Simulation summary

Within r2SCAN meta-GGA, EuSi6ON8 [Imm2] is found to have an effective mass of electrons of 0.47 m₀.
A neutral vacant Ti site (VTi) in Ti₆O [No. 163] (Ti-rich) was studied in r2SCAN meta-GGA, where its E_form equals 2.88 eV.
Within r2SCAN meta-GGA, Tl3AlCr2Se6 [C2/m] is found to have a net spin moment of 0.50 μB/atom.
Within r²SCAN+U+rVV10, Tl2Mn(SO4)2·6H2O [P21/c] is found to have a hole eff. mass (a direction) of 25 m₀.
Within DFT (PBEsol), CoSbTe [P213] is found to have a Poisson's ratio (Voigt–Reuss–Hill average) of 0.217, a longitudinal sound speed in the polycrystalline material of 4.990 km/s, a vt (polycrystal) of 3.000 km/s and a Debye temperature derived from elastic moduli of 366.4 K.
Hg3Zn2Se5 [R3m] was studied in PET-MAD-S 1.6 (machine-learned potential), where its formation energy from the elements equals -0.47 eV/atom.
CaAgBi [No. 62] was studied in r²SCAN+rVV10, where its αs (opaque sample) equals 54 %, its visible transmittance T_vis at a film thickness of 10 nm equals 20 %, its energy width ΔE of the hyperbolic window equals 0.00 eV and its avg. Im ε_inter for λ from 800 to 2500 nm equals 5.3.
Within PBEsol+SOC, Cs₂MoI₆ [No. 164] is found to have a theoretical Eg of 0.00 eV.
Within HSE06 + SOC, free holes in Ba₂Mg₂P₃ [No. 12] is found to have a thermoelectric power at 900 K and a carrier density of 1e+18 cm⁻³ of 322 μV K⁻¹, a thermoelectric power at 900 K and a carrier density of 1e+19 cm⁻³ of 427 μV K⁻¹, a thermoelectric power at 900 K and a carrier density of 1e+20 cm⁻³ of 235 μV K⁻¹ and a thermoelectric power at 900 K and a carrier density of 1e+21 cm⁻³ of 46 μV K⁻¹.
Sr₂MnReO₆ [No. 225] (at 4 GPa) was studied in r2SCAN meta-GGA (remark: doubtful), where its average volume per atom equals 11.9 A^3/atom.
Within r²SCAN+U, CoSb₂O₆ (cobalt antimonate) [No. 136] is found to have an average Co Bader charge of 1.47 e, an average Sb Bader charge of 3.10 e and an average O Bader charge of -1.28 e.
Within r²SCAN+rVV10, K₂NaInCl₄ [No. 10] is found to have an EFG tensor eigenvalue Vzz for Na of 0.18 ×10²¹ V/m², a ηQ(Na) of 0.45, an absolute value of the nuclear quadrupole coupling constant of sodium of 0.452 MHz, a highest NQR transition frequency for Na of 0.234 MHz, an EFG tensor eigenvalue Vzz for In of -1.40 ×10²¹ V/m² and a ηQ(In) of 0.38.
As measured, PbRuO3 (orthorhombic perovskite Pbnm, Pnma) has a bulk modulus of 189.8 GPa (powder, 300 K, synchrotron XRD in diamond anvil cell). PbRuO₃ [No. 11] was studied in r2SCAN meta-GGA, where its bulk modulus K equals 86 GPa.
the interface between Al (001) and TiN (110) (rock salt structure) was studied in r²SCAN+rVV10 (remark: this method failed its lab check), where its interfacial cleavage energy equals 2.90 J/m^2, its W_adh (upper limit 2 × metal surface energy) equals 2.39 J/m^2 and its equilibrium contact angle equals 0 °.
Ba2AmTiO6 [Fm-3m] was studied in r2SCAN meta-GGA, where its largest sphere-integrated spin magnetic moment equals 4.52 μ_B.
C₂₀H₃₂Cl₂CuN₄O₁₂ [No. 2] was studied in r²SCAN+rVV10, where its convex hull distance ΔE_hull equals 261 meV/atom, its cohesive energy equals 4.48 eV/atom and its density equals 1.69 g/cm3.